Calculated properties

Q: What does HSE06+D3 give for Ga₂ZnS₄ [P3̄m1] (on the lattice of ZnIn2S4)?
A: The theoretical direct gap Eg,dir is 1.111 eV and the hole conductivity effective mass (directional harmonic mean) is 0.548 m0.

Q: What does HSE06 give for KCuCl2 [I-42d]?
A: The theoretical direct gap Eg,dir is 2.999 eV.

Q: What does evGW0@r2SCAN give for GaAl5SbAs5 [P3m1] (-3% biaxial strain in the (0001) plane)?
A: The theoretical direct gap Eg,dir is 1.569 eV.

Task: estimate the DD-RSH-CAM result for Cs₄SSe [P4/mmm].
Answer: theoretical direct gap Eg,dir 3.769 eV

Task: estimate the CAM-B3LYP result for 2H-Si.
Answer: theoretical direct gap Eg,dir 4.512 eV
Measurements on Si (diamond, Fd-3m) find a smallest direct gap of 3.4 eV (approximate).

Q: What does LAK give for KSbF₆ [R3̄]?
A: The theoretical direct gap Eg,dir is 6.156 eV.

Q: What does HSE06 give for K2PbHfTe4 [P2/m] (at 0.5 GPa)?
A: The theoretical direct gap Eg,dir is 0.974 eV.

Q: What does HSE06 give for Ba4Si3O10 [I4/mmm]?
A: The theoretical direct gap Eg,dir is 4.068 eV.

Q: What does AM05 give for MoNb₂O₈ [Cmm2]?
A: The theoretical direct gap Eg,dir is 1.747 eV.

Q: What does HSE06@PBE give for icosahedral boron arsenide (B₆As) (+1.5% shear strain between [0001] and [11-20])?
A: The theoretical direct gap Eg,dir is 3.532 eV.
Experiment gives B6As (R-3m) a smallest direct gap of 3.46 eV (film, room-temperature spectroscopic ellipsometry).

Q: What does HSE06 give for Bi₂ZnSrBa [Cmc2₁] (on the lattice of BaCaZnBi2)?
A: The theoretical direct gap Eg,dir is 0.518 eV.

Q: What does HSE06 give for HfLu₂MgO₆ [R3̄] (on the lattice of MgLa2HfO6)?
A: The theoretical direct gap Eg,dir is 5.304 eV.

Task: estimate the TASK result for Cd₂Si₂P₃As [C2].
Answer: theoretical direct gap Eg,dir 2.045 eV

Task: estimate the HSE06 result for a two-dimensional structure of ZrSnO₃ [R3̄] (1 layer).
Answer: theoretical direct gap Eg,dir 4.423 eV

Task: estimate the HISS result for the (010) NbScO₄ surface [C2/c] (5.2 Å film) (remark: doubtful: the cells may differ in a second way, such as a distortion that only some of them made, so their differences needn't come from the stated change).
Answer: theoretical direct gap Eg,dir 6.001 eV
When bulk NbScO4 (monoclinic wolframite-type, P2/c) is measured, the band gap is 4.8 eV (powder, UV-vis diffuse reflectance).

Q: What does HSE06+D3(BJ) give for C₈O₄Se₂ [Pca2₁]?
A: The theoretical direct gap Eg,dir is 2.272 eV and the hole conductivity effective mass (directional harmonic mean) is 1.552 m0.

Task: estimate the revPBE0 result for Zn₂CdO₃ [P3m1] (+2.25% biaxial strain in the (10-10) plane, other dimensions held).
Answer: theoretical direct gap Eg,dir 1.898 eV

Q: What does HSE06 give for antiperovskite Sr₃GeO [Pnma] (+1.2% uniaxial strain along [010]) (remark: doubtful: the k-mesh, or the interpolation on it, may be too coarse)?
A: The theoretical direct gap Eg,dir is 0.810 eV.

Task: estimate the r2SCAN result for RbHS [P2₁/m].
Answer: theoretical direct gap Eg,dir 3.670 eV

Task: estimate the r2SCAN0 result for InGaN2 [R3m].
Answer: theoretical direct gap Eg,dir 2.171 eV
Experiment gives In0.5Ga0.5N (alloy, wurtzite, P63mc) a band gap of 1.75 eV (film, 295 K, optical absorption).

Task: estimate the AM05 result for SnMg₂S₃O [Cm] (+1.8% shear strain between [001] and [010]).
Answer: theoretical direct gap Eg,dir 0.439 eV

Q: What does PBEsol+D3 give for Ga3AlAs4 [Cm]?
A: The theoretical direct gap Eg,dir is 0.645 eV.
Experimentally, Ga0.75Al0.25As (alloy, F-43m) has a band gap of 1.81 eV (film, 300 K, direct, reflectivity).

Q: What does HSE06 give for WO₃ [Pm3̄m] (at 10 GPa)?
A: The theoretical direct gap Eg,dir is 2.907 eV.
Experiment gives WO3 (P21/c) at ambient pressure a smallest direct gap of 3.5 eV (direct optical gap, photoelectrochemical).

Task: estimate the HSE06 result for Zn₅MgSe₂Te₄ [P3m1] (+2.4% biaxial strain in the (0001) plane, other dimensions held).
Answer: theoretical direct gap Eg,dir 1.625 eV, hole conductivity effective mass (directional harmonic mean) 0.339 m0, strain energy 10.58 meV/atom and mean in-plane stress (negative in compression) 2.481 GPa